{"compound": "LuCuO2", "space_group": "P63/mmc, #194", "system": "n-type conduction", "method": "HSE06 + SOC", "maximum PF/τ at 600 K [×10¹⁰ W/(m K² s)]": 38, "maximum PF/τ at 900 K [×10¹⁰ W/(m K² s)]": 64}
{"compound": "Co2CuGe2", "space_group": "P3m1, #156", "system": "double counting: fixed, bands: pbesol, kelvin: 600", "method": "PBEsol+DMFT at 600 K with a fixed double counting", "percentage of magnetic-ion-derived states at the poorer edge of the DMFT gap Eg, reported as 0 if Eg is zero or set by a wide band [%]": 0.00}
{"compound": "Co3Pt", "space_group": "I4/mmm, #139", "system": "[001] axis strained uniaxially by -3%", "method": "DFT-PBEsol", "DOS within ~0.2 eV of EF [states/eV per atom]": 1.122, "spin polarization near EF [%]": -66.72, "maximum atom-resolved spin moment [μB]": 1.742, "magnetocrystalline anisotropy K per atom (K > 0 for an easy axis) [meV atom⁻¹]": 0.088, "uniaxial magnetocrystalline anisotropy constant Ku (positive for easy axis) [MJ/m³]": 1.210, "orbital magnetic moment of the most magnetic element [μB]": 0.062, "experiment": "unstrained Co3Pt (hexagonal, P63/mmc): magnetic anisotropy constant = 2.1 MJ/m³ (298 K)"}
{"compound": "Hf6ZnAl2", "space_group": "P-62m, #189", "method": "DFT-r2SCAN", "spectral extent of optical hyperbolicity [eV]": 0.00, "avg. Im ε_inter for λ from 800 to 2500 nm": 21}
{"compound": "BaAlF5", "space_group": "P212121, #19", "system": "(100) slab, terminated by F over F, F and F", "method": "DFT-r2SCAN", "change in distance of the outermost F atoms from the slab midplane on relaxation [Å]": -0.16}
{"compound": "η-AuSn4", "space_group": "Ccce, #68", "system": "[100] axis strained uniaxially by +1.6%", "method": "optB88-vdW", "DOS within ~0.2 eV of EF [states/eV per atom]": 0.457}
{"compound": "HfAg2", "space_group": "P4/nmm, #129", "method": "DFT-PBEsol", "remark": "doubtful", "DOS within ~0.2 eV of EF [states/eV per atom]": 0.361}
{"compound": "Ga2SbAs", "space_group": "I-42d", "system": "Sb vacancy, in the growth that favours it most", "method": "r2SCAN+rVV10 with HSE06 band edges", "E_form (EF at midgap) [eV]": 2.56}
{"compound": "Ca2Pb3O8", "space_group": "C2/m, #12", "system": "at p = 15 GPa", "method": "DFT-PBEsol", "static εr": 10}
{"compound": "CoCuAl2", "space_group": "Imm2, #44", "method": "MACE-MPA-0 (machine-learned potential)", "remark": "doubtful: it relaxed to a cell whose proportions differ from the given one's by over 8%", "lowest optical-branch frequency at the BZ center (negative for an imaginary mode) [cm^-1]": 139.0}
{"compound": "Fe6Co2N", "space_group": "I4/mmm, #139", "system": "(101) slab, film thickness 4.1 Å", "method": "DFT-HSE06", "magnetization M [μB/atom]": 2.5}
{"compound": "NaLaCdCl6", "space_group": "P-31c", "method": "r2SCAN+rVV10 shifted to the HSE06 gap", "threshold energy for direct absorption of 1 per micrometer [eV]": 5.78, "computed onset–gap separation (E_onset − E_gap) [eV]": 0.06, "threshold energy for direct absorption of 10 per micrometer [eV]": 5.94, "α at 589 nm (direct transitions only) [per μm]": 0.00, "maximum theoretical PV efficiency for a 0.5-micrometer-thick absorber (direct absorption only) [%]": 0.0}
{"compound": "BaSn2S5", "space_group": "Pccn", "method": "r2SCAN+rVV10", "elastic stiffness constant C44 [GPa]": 23.4, "elastic stiffness constant C55 [GPa]": 12.6, "elastic stiffness constant C66 [GPa]": 30.8}
{"compound": "CaMg2", "space_group": "Fd-3m, #227", "method": "DFT-r2SCAN", "CIELAB lightness L*": 92, "redness (a*)": -3, "yellowness (b*)": 19, "C* (CIELAB color)": 19}
{"compound": "BeZnSi2As4", "space_group": "I-4", "method": "PBEsol, with HSE06's band energies", "percentage of n-type resistivity due to acoustic-phonon scattering, rounded to the nearest 5% [%]": 20, "momentum relaxation time τm of electrons [fs]": 87, "electron mobility μe along the most favorable axis, from full electron–phonon matrix elements [cm²/Vs]": 440, "n-type Seebeck coefficient magnitude predicted by that model for 10¹⁸ carriers/cm³ [μV/K]": 440, "conduction-band density-of-states mass from the HSE06 band structure [m0]": 1.00, "basal-plane electron mobility (tetragonal, trigonal or hexagonal crystal) [cm²/Vs]": 440}
{"compound": "Nb2S9", "space_group": "P-1, #2", "method": "r2SCAN+rVV10 and r2SCAN", "frequency of the strongest IR mode [cm^-1]": 305, "IR intensity of the most intense mode [km/mol]": 116, "sum of IR intensities [km/mol]": 655, "largest ωLO among the polar modes [cm^-1]": 556}
{"compound": "NdRuAsO", "space_group": "P4/nmm", "method": "DFT-r2SCAN", "Nd 5d PDOS at EF (states/eV/Nd atom)": 0.058, "Ru 4d PDOS at EF (states/eV/Ru atom)": 0.66, "As 4s PDOS at EF (states/eV/As atom)": 0.002, "As 4p PDOS at EF (states/eV/As atom)": 0.11, "O 2p PDOS at EF (states/eV/O atom)": 0.014}
{"compound": "C16H22N8O", "space_group": "C2", "method": "r2SCAN+rVV10", "mean atomic volume [Å³ per atom]": 9, "experiment": "volume = 9.67 Å³/atom (120 K, diffraction)"}
{"compound": "Ag3At2Cl", "space_group": "Imm2, #44", "method": "r2SCAN+rVV10", "minimum Ag–Cl interatomic distance [Å]": 2.60, "minimum Ag–At interatomic distance [Å]": 2.94}
{"compound": "MgCuAs", "space_group": "P4/nmm, #129", "system": "V_As defect", "method": "r2SCAN with HSE06 band edges", "remark": "further charges may be stable", "(+/0) CTL above the VBM [eV]": 0.22, "(+/0) CTL below the CBM [eV]": 0.01}
{"compound": "Ba2PdCrO6", "space_group": "P-3m1, #164", "method": "DFT-r2SCAN", "remark": "has imaginary modes; without LO-TO splitting", "maximum zone-center phonon frequency (no LO-TO splitting) [cm^-1]": 635}
{"compound": "Nd3SbO7", "space_group": "Cmcm", "method": "DFT-r2SCAN", "elastic stiffness constant C11 [GPa]": 240, "elastic stiffness constant C12 [GPa]": 100, "elastic stiffness constant C13 [GPa]": 97.0, "elastic stiffness constant C22 [GPa]": 267, "elastic stiffness constant C23 [GPa]": 121, "elastic stiffness constant C33 [GPa]": 284}
{"compound": "NiTi3Sb2(PO4)6", "space_group": "R3, #146", "method": "DFT-HSE06", "highest Ni on-site moment magnitude within atom-centered spheres [μB]": 1.71, "highest Ti on-site moment magnitude within atom-centered spheres [μB]": 0.75}
{"compound": "C3H5LiO4", "space_group": "P21/c, #14", "method": "r2SCAN+rVV10", "energy above the ground-state hull [meV atom⁻¹]": 155, "E_coh per atom [eV atom⁻¹]": 4.61, "ρ [g/cc]": 1.58}